crystal & symmetry & system & theory & result & observed \\
\hline
Y2ScZrBi4 & P2/m & - & r2SCAN+rVV10 & bandgap calculated with spin–orbit coupling (SOC) 0.00 eV & - \\
NbRhTe5 & Cmcm & - & HSE & bandgap calculated with spin–orbit coupling (SOC) 0.00 eV & - \\
Y6Pt2C & P2_1/c & - & r²SCAN & bandgap calculated with spin–orbit coupling (SOC) 0.00 eV & - \\
CrRuIr2 & Pmm2 & - & r²SCAN & bandgap calculated with spin–orbit coupling (SOC) 0.00 eV & - \\
Ba6Sb2PSe & P2_1/c & - & r2SCAN+rVV10 & bandgap calculated with spin–orbit coupling (SOC) 0.00 eV & - \\
Ni34Tc3O40 & I4/mmm & - & r2SCAN+U & bandgap calculated with spin–orbit coupling (SOC) 2.18 eV & - \\
Cu2Cd0.5Zn0.5GeTe4 & I-42m & disordered solid solution & HSE & bandgap calculated with spin–orbit coupling (SOC) 0.38 eV; calculated smallest direct band-gap energy Eg,dir 0.63 eV; calculated bandgap bowing coefficient b 0.03 eV & - \\
Si(S1−xSex)2 (x = 0.25) & Ibam & disordered solid solution & HSE & bandgap calculated with spin–orbit coupling (SOC) 3.43 eV; calculated smallest direct band-gap energy Eg,dir 3.75 eV; calculated bandgap bowing coefficient b 0.72 eV & - \\
Mg0.75Zn0.25Te & P63mc & random alloy & HSE & bandgap calculated with spin–orbit coupling (SOC) 2.70 eV; calculated bandgap bowing coefficient b 0.85 eV & - \\
Ca5Rh2Sn & I4/mcm & - & r²SCAN & bandgap calculated with spin–orbit coupling (SOC) 0.00 eV & - \\
Pd5SnSe2 & I4/mmm & - & HSE & bandgap calculated with spin–orbit coupling (SOC) 0.00 eV & - \\
SnTe & Fm-3m & - & HSE & calculated band gap Eg with spin–orbit coupling (SOC) 0.25 eV & band gap 0.18 eV (rock salt) \\
ZrTi2Pd4Sb4 & Pm & - & r²SCAN & bandgap calculated with spin–orbit coupling (SOC) 0.00 eV & - \\
Mg6In12Sn & R-3m & - & r²SCAN & bandgap calculated with spin–orbit coupling (SOC) 0.00 eV & - \\
La4Sb2AsP & P2/m & - & HSE & bandgap calculated with spin–orbit coupling (SOC) 0.00 eV & - \\
(BaxSr1−x)2In2O5 (x = 0.107) & Ima2 & disordered solid solution & HSE & bandgap calculated with spin–orbit coupling (SOC) 2.30 eV; calculated smallest direct band-gap energy Eg,dir 2.30 eV; calculated bandgap bowing coefficient b -0.12 eV & - \\
Pb16PdZr4Ti11O48 & Fmm2 & - & r2SCANh & bandgap calculated with spin–orbit coupling (SOC) 2.29 eV; density 8.00 g/cc & - \\
CuInxAl1−xTe2 (x = 0.65) & I-42d & disordered solid solution & HSE & bandgap calculated with spin–orbit coupling (SOC) 1.22 eV; calculated bandgap bowing coefficient b 0.28 eV & - \\
AgScSnSe4 & Imma & - & r2SCAN+rVV10 & bandgap calculated with spin–orbit coupling (SOC) 0.00 eV & - \\
Ta6WMo5 & Immm & - & r²SCAN & bandgap calculated with spin–orbit coupling (SOC) 0.00 eV & - \\
Pb25Mg7Se8S24 & R3m & - & HSE & bandgap calculated with spin–orbit coupling (SOC) 0.66 eV & - \\
Ni5SiSb & P4/mmm & - & r²SCAN & bandgap calculated with spin–orbit coupling (SOC) 0.00 eV & - \\
Rb4Cu3PuCl12 & Fmmm & - & r2SCAN+U+rVV10 & bandgap calculated with spin–orbit coupling (SOC) 0.06 eV & - \\
Y3SnTe2 & C2/c & - & HSE & bandgap calculated with spin–orbit coupling (SOC) 0.00 eV & - \\